r²SCAN predicts that tetragonal SrNiOsP₂ [I4̄m2, No. 119] has a distance to the convex hull of 19 meV/atom, an atomization energy per atom of 5.07 eV/atom, an electronic density of states at the Fermi level N(E_F) of 0.58 per eV per atom, a bare Sommerfeld coefficient of 6.80 mJ/(mol K²), a density of 7.46 g/cm³ and a formation energy E_f calculated with spin–orbit coupling (SOC) of -0.792 eV/atom.
r²SCAN predicts that CrB-type niobium monoboride (NbB) has a volume V at room temperature of 11.51 Å³/atom, a crystal density (300 K) of 7.48 g/cm³, a static bulk modulus of 271 GPa, a bulk modulus (0 K) of 266 GPa, a bulk modulus (300 K) of 264 GPa and a heat capacity C_p at room temperature of 37.2 J/(mol K). In the lab, it shows a volume of 11.39 Å³/atom (diffraction) and a density of 7.57 g/cm³ (δ, orthorhombic, theoretical density).
r2SCAN+rVV10, harmonic, at constant volume gives monoclinic Mg₆Be₂₄Se₂₅S₅ [Pm, No. 6] a molar heat capacity at constant volume at 298 K (harmonic, r²SCAN) of 1218 J/(mol K).
PBEsol+DMFT gives monoclinic Co₂Ni₈Zn [C2/m, No. 12] an electronic specific-heat coefficient γ of 196.2 mJ/(mol K²).
PBEsol+DMFT predicts that L10 PtPd [P4/mmm] (on the lattice of MnPd) has an electronic specific-heat coefficient γ of 6.168 mJ/(mol K²).
r2SCAN+U predicts that orthorhombic iron dititanate (FeTi2O5) [Cmcm, No. 63] has a vibrational entropy at 50 K of 5.6 J/(mol K), a vibrational entropy at 100 K of 28.8 J/(mol K), a vibrational entropy at 200 K of 88.0 J/(mol K), a vibrational entropy at 298 K of 141.6 J/(mol K), a vibrational entropy at 600 K of 260.0 J/(mol K) and a vibrational entropy at 1000 K of 356.8 J/(mol K).
r²SCAN gives tetragonal Zr₂Pd₃Au [P4mm, No. 99] a distance to the convex hull of 0.0 meV/atom, an atomization energy per atom of 5.32 eV/atom, an electronic density of states at the Fermi level N(E_F) of 0.30 per eV per atom, a bare Sommerfeld coefficient of 4.20 mJ/(mol K²), a density of 11.02 g/cm³ and a formation energy E_f calculated with spin–orbit coupling (SOC) of -0.810 eV/atom.
r²SCAN predicts that monoclinic AgZn₄Ga₅ [C2/m, No. 12] has a distance to the convex hull of 93 meV/atom, an atomization energy per atom of 2.22 eV/atom, an electronic density of states at the Fermi level N(E_F) of 0.30 per eV per atom, a bare Sommerfeld coefficient of 7.1 mJ/(mol K²) and a density of 7.13 g/cm³.
r²SCAN gives CoNi14In [Amm2] a distance to the convex hull of 93 meV/atom, an atomization energy per atom of 4.46 eV/atom, an electronic density of states at the Fermi level N(E_F) of 1.18 per eV per atom, a bare Sommerfeld coefficient of 44.6 mJ/(mol K²) and a density of 9.30 g/cm³.
r²SCAN predicts that tetragonal Ca₄PtAg [P4/mmm, No. 123] has a distance to the convex hull of 79 meV/atom, an atomization energy per atom of 3.28 eV/atom, an electronic density of states at the Fermi level N(E_F) of 0.43 per eV per atom, a bare Sommerfeld coefficient of 6.06 mJ/(mol K²), a density of 4.24 g/cm³ and a formation energy E_f calculated with spin–orbit coupling (SOC) of -0.449 eV/atom.
PBEsol+DMFT predicts that orthorhombic VRuCoNi [Pmmm, No. 47] has an electronic specific-heat coefficient γ of 16.964 mJ/(mol K²).
PBEsol+DMFT predicts that tetragonal TaPd [P4/mmm, No. 123] has an electronic specific-heat coefficient γ of 3.528 mJ/(mol K²).